Cu3Au-type Pt3Sn, at 3 GPa
functional: PET-OMAD-S (machine-learned potential)
v_L (polycrystal): 4.042 km/s
S-wave velocity of the polycrystalline material: 1.878 km/s
Debye temperature Θ_D from the average sound velocity: 250.8 K

LuYSnC (No. 186)
functional: r2SCAN meta-GGA
cell volume per atom: 21.5 Å³ per atom

ClO2F7 (No. 5)
functional: r²SCAN+rVV10
total magnetic moment per atom: 0.00 Bohr magnetons per atom

InSbSe2Te, sheet, two layers, parallel, Te over a deeper Se
functional: PBE+D3(BJ)
bilayer binding energy: 0.400 J/m^2

cubic GaAs, -0.5% uniaxial strain along [110]
functional: PBEsol on HSE06 bands with spin–orbit coupling
direction-averaged μ_e at room temperature: 9231 cm² V⁻¹ s⁻¹
electron mobility μ_e in the loading direction at room temperature: 9230 cm² V⁻¹ s⁻¹
average electron mobility perpendicular to the stress at room temperature: 9232 cm² V⁻¹ s⁻¹
direction-averaged hole drift mobility at room temperature: 457.8 cm² V⁻¹ s⁻¹
300 K mobility of holes in the loading direction: 663.6 cm² V⁻¹ s⁻¹
average μ_h normal to the stress axis at room temperature: 354.9 cm² V⁻¹ s⁻¹
measured: unstrained GaAs (F-43m): hole mobility 400 cm²/(V s) (300 K, handbook's upper value for pure samples); unstrained GaAs (ZnS type, F-43m): electron mobility 8500 cm²/(V s)

AgAl5Se8 (No. 216)
functional: r²SCAN+rVV10
cell volume per atom: 21.6 Å³ per atom

CaSnTe2 (No. 123)
functional: GGA-PBE
formation enthalpy: -0.97 eV atom⁻¹

BaGa2GeS6 (P1)
functional: r²SCAN+rVV10
remark: without LO-TO splitting
highest phonon wavenumber at q = 0 (without LO–TO splitting): 407 cm-1

ordered W0.5Mo0.5O3 (No. 7)
functional: r²SCAN+rVV10
frequency of the lowest-lying optical mode: 70 cm-1
ω_max(Γ) with LO–TO splitting: 1042 cm-1

Ni2In-type CaH2 (P63/mmc)
functional: r2SCAN meta-GGA
formation enthalpy: -0.61 eV atom⁻¹
measured: CaH2 (Pnma): formation enthalpy -189 kJ/mol (298.15 K)

VO(OH) (No. 198)
functional: r²SCAN+rVV10
density: 4.53 g/cc
ΔE vs. competing phases: 97 meV per atom
cohesive energy E_c: 5.26 eV atom⁻¹
DOS at E_F: 0.20 per eV per atom
measured: VO(OH) (montroseite, Pnma): density 4 g/cm³

Th4PdZn (No. 97)
functional: GGA-PBEsol
ρ_max/ρ_min over crystal directions: 1.51
intrinsic (phonon-limited) resistivity along the easy transport direction at room temperature: 54.07 micro-ohm cm
square-wire resistivity ρ (w = 8 nm, T = 300 K): 64.1 micro-ohm cm
Drude relaxation time at room temperature: 5.3 fs
PBEsol plasma energy: 3.64 eV
electron-phonon resistivity at 77 K in the Ziman approximation: 15.50 micro-ohm cm

RbAuS (Cmcm), gap: HSE06, wavelength: 589, thickness: 500
functional: r²SCAN with independent particles and HSE06's gap
high-frequency dielectric constant ε_∞ in the independent-particle approximation: 4.60

cubic CoSe2 (Pa-3)
functional: GGA-PBE
cell volume per atom: 16.5 Å³ per atom
measured: volume 16.76 Å³/atom (diffraction)

RuP2 (No. 71)
functional: MACE-MPA-0 (machine-learned potential)
cell volume per atom: 15.0 Å³ per atom
measured: RuP2 (Pnnm): volume 14.42 Å³/atom (diffraction)

AlCl3 (C2/m), sheet, 2 layers
functional: DFT-LDA
computed band gap: 5.14 eV